1. β-FeB (space group Pnma): revPBE spin moment of Fe 1.25 μB; vs measured: ordered moment = 1.1 μB (for Fe, 4 K, magnetisation)
2. Fe3Si (space group Fm-3m): RPBE spin moment of Fe 2.58 μB; vs measured: ordered moment = 1.2 μB (for Fe)
3. L12 PtFe3: B3LYP spin moment of Fe 3.25 μB, spin moment of Pt 0.29 μB; vs measured: ordered moment = 2.7 μB (Cu3Au type, for Fe, 4.2 K, atomically ordered), ordered moment = 0.5 μB (ordered fcc, for Pt)
4. CdI2-type FeI2: revPBE (remark: it relaxed far from the starting structure) spin moment of Fe 3.48 μB; vs measured: ordered moment = 3.7 μB (for Fe)
5. FePS3 (space group C2/m, no. 12): optB86b-vdW spin moment of Fe 0.00 μB; vs measured: ordered moment = 4.52 μB (monoclinic layered, single crystal, for Fe, 2 K, single-crystal neutron diffraction)